{"formula": "Hg1 Pb2 S1 Te2", "sg": "Imm2, No. 44", "xc": "DFT-LDA", "remark": "without LO-TO splitting", "highest optical phonon frequency at Γ [cm^-1]": 156}
{"formula": "cubic SrTiO3", "sg": "Pm-3m", "case": "+2.4% biaxial strain in the (111) plane, other dimensions held", "xc": "DD-r2SCANH", "calculated minimum direct energy gap [eV]": 3.896, "observed": "unstrained SrTiO3 (cubic perovskite, Pm-3m): smallest direct gap 3.75 eV (Γ-Γ)"}
{"formula": "magnesium metagermanate", "sg": "R3, No. 146", "case": "-2.4% equibiaxial strain in (0001)", "xc": "rigid-ion Morse (force field)", "volume [Å^3/atom]": 9.4, "observed": "unstrained MgGeO3 (C2/c): volume 10.88 Å³/atom (293 K, diffraction)"}
{"formula": "BaGeN2", "sg": "I-42d", "xc": "r2SCAN meta-GGA", "E_form [eV per atom]": -0.63}
{"formula": "Ba2MgSe3", "sg": "Immm", "xc": "PET-MAD-S 1.6 (machine-learned potential)", "remark": "without LO-TO splitting", "highest optical phonon frequency at Γ [cm^-1]": 211}
{"formula": "B2 N3 Ni2 Y3", "sg": "I4/mmm, No. 139", "case": "spin-orbit: if heavy", "xc": "linear response in r2SCAN", "dimensionless e-ph coupling constant": 0.43}
{"formula": "orthorhombic BaCl2", "sg": "Pnma", "xc": "r2SCAN+rVV10", "splitting of the top two valence bands [eV]": 0.00}
{"formula": "Ba2 Pd5 Si4", "sg": "Cmce, No. 64", "xc": "r2SCAN meta-GGA", "volume [Å^3/atom]": 20.1}
{"formula": "CaYbSbI", "sg": "R3m", "xc": "r2SCAN+rVV10", "n(Yb 5d) per atom summed over filled states": 1.6, "n(Yb 4f) per atom summed over filled states": 13.9, "mean energy of the filled ytterbium 4f states measured from the Fermi level [eV]": -0.15, "n(Sb 5s) per atom summed over filled states": 1.5, "mean energy of the filled antimony 5s states measured from the Fermi level [eV]": -9.38, "n(Sb 5p) per atom summed over filled states": 4.4}
{"formula": "Al1 Cu1 Ti1 Zn1", "sg": "Pmmm, No. 47", "xc": "r2SCAN meta-GGA", "volume [Å^3/atom]": 14.2}
{"formula": "Ba2 Ga1 In4 Sn3", "sg": "P-4m2, No. 115", "xc": "r2SCAN meta-GGA", "C_abs/V of a small sphere in water (400–700 nm) [μm²/μm³]": 12, "C_abs/V of a small sphere in water (700–1350 nm) [μm²/μm³]": 4.8}
{"formula": "bridgmanite (magnesium metasilicate)", "sg": "Pnma, No. 62", "case": "conduction-band electrons", "xc": "r2SCAN + SOC", "S (300 K, doping 1e+18 cm⁻³) [μV/K]": -390, "S (300 K, doping 1e+19 cm⁻³) [μV/K]": -200, "S (300 K, doping 1e+20 cm⁻³) [μV/K]": -62}
{"formula": "Br8 Ca2 Mg1 Sr1", "sg": "P2/m, No. 10", "xc": "r2SCAN+rVV10 shifted to the HSE06 gap", "refractive index in the long-wavelength limit": 1.79, "electronic part of the relative permittivity (ε_el)": 3.19, "index of refraction n for 589 nm light": 1.82, "optical birefringence (λ → ∞)": 0.022, "optical birefringence at 589 nm": 0.023, "Abbe value": 34}
{"formula": "Cu1 Fr1 Mg1 Se2", "sg": "Cmme, No. 67", "xc": "HSE06 hybrid DFT", "calculated electronic band gap [eV]": 3.26}
{"formula": "Ba2 F1 O3 V1", "sg": "Pmmn, No. 59", "xc": "r2SCAN+U", "specific heat at constant volume at 298 K [J/(g K)]": 0.381}
{"formula": "Li1 Na2 S4 Ta1", "sg": "P-42m, No. 111", "xc": "DFT-LDA", "calculated minimum direct energy gap [eV]": 3.206}